At the r2SCAN with HSE06 band edges level, hydrogen in an interstitial position in InCuSiS₄ (space group I4̄, No. 82) (at the chemical potential limit most favorable to the defect) shows a defect formation enthalpy with the Fermi energy at midgap of 1.49 eV.
At the DFT-HSE06 level, a vacancy of Ca next to a vacancy of Ca in CaF2 (space group Fm-3m) (remark: the host may rearrange around v_Ca–v_Ca(-2)) shows a M_tot (q = -2) of 0 Bohr magnetons.
According to DFT-r2SCAN, AuLa₄GeN (space group Cmcm, No. 63) has a volume-normalized absorption cross section of a small nanosphere in water (400–700 nm) of 19 μm²/μm³ and a volume-normalized absorption cross section of a small nanosphere in water (700–1350 nm) of 5.6 μm²/μm³.
At the DFT-r2SCAN level, IrRhY₂B₂N₂ (space group P4̄m2, No. 115) shows an optical reflectivity R at 450 nm of 33 %, an optical reflectivity R at 550 nm of 39 %, an optical reflectivity R at 633 nm of 42 % and an optical reflectivity R at 650 nm of 41 %.
According to r2SCAN+rVV10 with HSE06 band edges, Si(111)/AlAsO₄(0001) has a valence band offset Ev(film) − Ev(substrate) of 3.57 eV and a conduction band offset Ec(film) − Ec(substrate) of -1.55 eV.
According to r2SCAN+U, RhCoF₆ (space group C2, No. 5) has a density of states effective mass for electrons of 2.1 m_e, a NC (300 K) of 7.7e+19 cm^-3, a CB1–CB2 separation within the CBM spin channel of 2.26 eV, a ΔE from CBM to opposite-spin CBM of 2.10 eV, a mh of 7.2 m_e and an effective hole mass for density of states calculations of 8.8 m_e.
At the r2SCAN+rVV10 level, Sc₂O₃(110) covered by Pd(100) (remark: this method failed a lab check: work of separation) shows a work of interfacial separation of 1.46 J/m^2.
According to HSE06+BSE, ZnMg₃O₄ (space group C2/m, No. 12) has a binding energy Eb of the lowest-energy direct exciton of 0.642 eV and a real part of the complex refractive index at 589 nm with excitonic effects of 1.859.
At the r2SCAN+rVV10 shifted to the HSE06 gap level, CsHoS2 (space group P63/mmc) (remark: 4f levels left out) shows a photon energy hν at the 1 per micron onset of direct absorption of 3.78 eV, a calculated absorption onset relative to the band gap of 0.71 eV, a photon energy hν at the 10 per micron onset of direct absorption of 3.93 eV, a direct absorption coefficient at 589 nm of 0.00 per μm and an ideal PCE at 0.5 μm absorber thickness (direct transitions only) of 0.2 %.
According to r2SCAN+rVV10, the (110) face of luzonite-type GaIn₃As₄ (space group P4̄3m, No. 215) (top layer As, then 2 In, from the bulk band edges) has a VBM depth below vacuum of 5.0 eV.
At the r2SCAN with HSE06 band edges level, In vacancy in Co3InSnS2 (space group R-3m) (in the growth that favours it most) shows an E_f(q = 0, EF = E_VBM) of 3.60 eV, an E_f(q = -1, EF = E_VBM) of 3.61 eV, an E_f(q = -2, EF = E_VBM) of 3.63 eV and an E_f(q = -3, EF = E_VBM) of 3.67 eV.
At the r2SCAN+SOC level, YLa₃O (space group Pm3̄m, No. 221) (under 0.5 GPa) shows a mean atomic volume of 28 Å³/atom.
According to r2SCAN+D4, Rb₄HCl₂Br (space group P2/m, No. 10) has a lowest Γ-point phonon frequency excluding acoustic modes (imaginary reported as negative) of 36.94 cm^-1, a relative permittivity εr (electronic contribution, averaged over directions) of 2.370 and a direction-averaged n(0) of 1.539.
At the DFT-r2SCAN level, La2Ge3Si (space group Pmm2) shows an imaginary part of the dielectric constant due to interband transitions at 3 eV of 13 and an imaginary part of the dielectric constant due to interband transitions at 5 eV of 7.9.
According to MS-PBEl, Mg5Zr3 (space group I4/mmm) (-3% biaxial strain in the (001) plane) has an electronic density of states near the Fermi level (within about 0.2 eV) of 0.928 states/eV per atom, an E_strained − E_unstrained of 7.583 meV atom⁻¹ and an average in-plane stress (tensile positive) of -2.070 GPa.
According to PET-OMat-S (machine-learned potential), W2Mo2CrC5 (space group Amm2) (-3% biaxial strain in the (001) plane) has a mean atomic volume of 10 Å³/atom.
According to DFT-PBEsol, CuSrO₂ (space group P4/mmm, No. 123) (lattice fixed to that of CaCuO₂) (remark: without LO-TO splitting) has a highest phonon wavenumber at q = 0 (without LO–TO splitting) of 583 cm^-1. Experimentally, unstrained CuSrO2 (Cmcm) has a highest zone-centre phonon of 580 cm⁻¹ (single crystal, polarized far-infrared reflectivity fit).
According to PBE0, Cs₃RbPb₅PoC₄O₁₂F₄ (space group R3m, No. 160) has a calculated min. direct gap of 3.29 eV and a density ρ of 5.75 g/cm3.
According to DFT-r2SCAN, Sn₃InPd (space group C2/m, No. 12) has a volume-normalized absorption cross section of a small nanosphere in water (400–700 nm) of 9.3 μm²/μm³ and a volume-normalized absorption cross section of a small nanosphere in water (700–1350 nm) of 2.3 μm²/μm³.
At the DFT-HSE06 level, ScTa3S6 (space group R32) shows a mean atomic volume of 19 Å³/atom.
At the DFT-r2SCAN level, amorphous B₀.₅₈Si₀.₂₇Al₀.₁₅O₁.₆₄ (remark: a learned potential made the glass) shows a static dielectric constant of 4.072.
According to DFT-HSE06, a pair made of fluorine in an interstitial position and cadmium incorporated on the gallium sublattice in wurtzite gallium mononitride (space group P6₃mc, No. 186) (remark: Cd_Ga–F_i(+1) can rearrange into a lower defect; Cd_Ga–F_i can rearrange into a lower defect; F_i can rearrange into a lower defect) has an association energy for EF at the VBM (energy cost of separating the pair) of 0.30 eV.
At the DFT-PBEsol level, AlNiSc (space group P6₃/mmc, No. 194) shows a lowest Γ-point phonon frequency excluding acoustic modes (imaginary reported as negative) of 86.77 cm^-1.
At the vdW-DF2 level, Ni₃Pt₄Mn (space group I4/mmm, No. 139) shows an electronic density of states near the Fermi level (within about 0.4 eV) of 1.334 states/eV per atom, a spin polarization ratio near the Fermi energy of 0.70 % and a maximum site-projected spin moment of 3.104 Bohr magnetons.
At the DFT-HSE06 level, NiGeO₃ (space group R3c, No. 161) (remark: not the ground state) shows a mean atomic volume of 9 Å³/atom.
According to PET-OMat-S (machine-learned potential), B5As2Sb3 (space group Imm2) has a compression modulus of 106 GPa.
At the DFT-r2SCAN level, perovskite RhSmO₃ shows a constant-volume specific heat capacity at 298 K of 0.324 kJ/(kg K).
According to HSE06+D3(BJ), zirconium triselenide (ZrSe₃) (space group P2₁/m, No. 11) (uniaxial strain ∥ [010]: +2%) has a calculated band gap of 0.8 eV. Measurements on unstrained ZrSe3 (ZrSe3 type, P21/m) find an optical gap of 1.25 eV.
According to DFT-r2SCAN, chalcopyrite silver thioaluminate (calculated at 300 K) has an intragranular κ_lat along the a axis (grain size 100 nm) of 0.96 W/(m·K), a single-grain lattice thermal conductivity κl (b axis, 100 nm grain) of 0.96 W/(m·K) and a c-axis lattice thermal conductivity of a single 100 nm grain of 0.93 W/(m·K).
According to r2SCAN+rVV10, C26H34Br4Ru2 (space group P-1) has a Ru 4d electron count per atom (filled states) of 6.7, a VBM-referenced center of mass of the occupied Ru 4d partial DOS of -1.66 eV, a C 2p electron count per atom (filled states) of 3.1, a H 1s electron count per atom (filled states) of 0.7, a VBM-referenced center of mass of the occupied H 1s partial DOS of -5.54 eV and a Br 4p electron count per atom (filled states) of 5.4.
According to DFT-HSE06, ThLaN₂I (space group P2₁/m, No. 11) has a calculated Eg (direct) of 3.401 eV.
According to DFT-PBEsol, Mg₂Cd₂S₃Se (space group Pmm2, No. 25) has a Debye temperature from elastic constants of 243.4 K.